First-principles data

Rb₂AgNbSe₄ (space group Fddd)
functional: r2SCAN+rVV10
atomic volume: 31.6 Å3/atom
measured: volume 32.20 Å³/atom (diffraction)

Cs₂MoOF₅ (space group I4mm)
functional: r²SCAN
atomic volume: 21.1 Å3/atom

LiZrTiTaC₂S₂ (space group R3̄m)
functional: r²SCAN
atomic volume: 13.6 Å3/atom

Ca2Pt2In3 (space group C2/m)
functional: r²SCAN
atomic volume: 22.7 Å3/atom

Au₄MoO₄ (space group P2/c)
functional: r²SCAN
atomic volume: 14.7 Å3/atom

RbAg₂IBr₂ (space group P2₁/m)
functional: r2SCAN+rVV10
atomic volume: 32.0 Å3/atom

C₁₄H₁₂CuN₂O₁₀ (space group P1̄)
functional: r2SCAN+rVV10
atomic volume: 9.4 Å3/atom

Ba4Bi2S (space group C2/m)
functional: r2SCAN+rVV10
atomic volume: 40.3 Å3/atom

Al2TiCl8 (space group P21/c)
functional: r2SCAN+U+rVV10
atomic volume: 25.8 Å3/atom
measured: Al2TiCl8 (C2/c): volume 26.76 Å³/atom (diffraction)

KCeP₄O₁₂ (space group P2₁)
functional: r2SCAN+U
atomic volume: 14.0 Å3/atom

PuSbCl₆ (space group R3̄)
functional: r2SCAN+rVV10
atomic volume: 28.2 Å3/atom

Au₃VTe₄ (space group P4̄2m)
functional: r²SCAN
atomic volume: 27.6 Å3/atom

Co₁₃Ni₃ (space group Amm2)
functional: r²SCAN
atomic volume: 10.6 Å3/atom

rutile-type chromium(IV) oxide
functional: HSE06+D3
atomic volume: 9.2 Å3/atom
measured: volume 9.50 Å³/atom (diffraction)

Ag₂CdO₄ (space group I4₁/amd)
functional: r2SCAN+U
atomic volume: 14.4 Å3/atom

MnGeO (space group P1)
functional: r²SCAN
atomic volume: 14.9 Å3/atom

CaDy₁₆HfSe₇S₂₀ (space group Cm)
functional: r²SCAN
atomic volume: 27.1 Å3/atom

In₇N₃Sb₄ (space group R3), pressure: 4 GPa
functional: HSE06
atomic volume: 23.2 Å3/atom

Mg₂CrTiN₄ (space group P2/m)
functional: r²SCAN
atomic volume: 9.5 Å3/atom

ordered Mo₀.₅W₀.₅Co₃ (space group Cmmm)
functional: PET-OMat-S (machine-learned potential)
atomic volume: 11.7 Å3/atom

YAu₄ZnAl₂ (space group R3̄m)
functional: r²SCAN
atomic volume: 18.2 Å3/atom

MnIr₂Ge (space group Fm3̄m)
functional: r²SCAN
atomic volume: 14.1 Å3/atom

Ti₂V₂C₃ (space group I4/mmm)
functional: vdW-DF-cx
atomic volume: 10.6 Å3/atom

rock-salt tantalum(IV) carbide
functional: MS-B86bl
atomic volume: 11.1 Å3/atom
measured: volume 11.04 Å³/atom (diffraction)

C₂₈H₄₀N₂ (space group P1̄)
functional: r2SCAN+rVV10
atomic volume: 8.4 Å3/atom

Ta₂NbAsP₂ (space group Amm2)
functional: MACE-MPA-0 (machine-learned potential)
atomic volume: 16.1 Å3/atom

Ba₃Np₂PuO₉ (space group C2/m)
functional: r²SCAN
atomic volume: 17.2 Å3/atom

Sr₃Zn₂Al₃ (space group Cmcm)
functional: r²SCAN
atomic volume: 26.8 Å3/atom

CaInI3 (space group R3m)
functional: PBEsol
atomic volume: 45.5 Å3/atom

ordered Hg₀.₄Zn₀.₆S₀.₂Te₀.₈ (space group R3m)
functional: r2SCAN+rVV10+SOC
atomic volume: 28.7 Å3/atom

ErIrGe₃ (space group I4mm)
functional: MACE-MPA-0 (machine-learned potential)
atomic volume: 19.3 Å3/atom

YCu₆In₆ (space group Immm)
functional: r²SCAN
atomic volume: 17.4 Å3/atom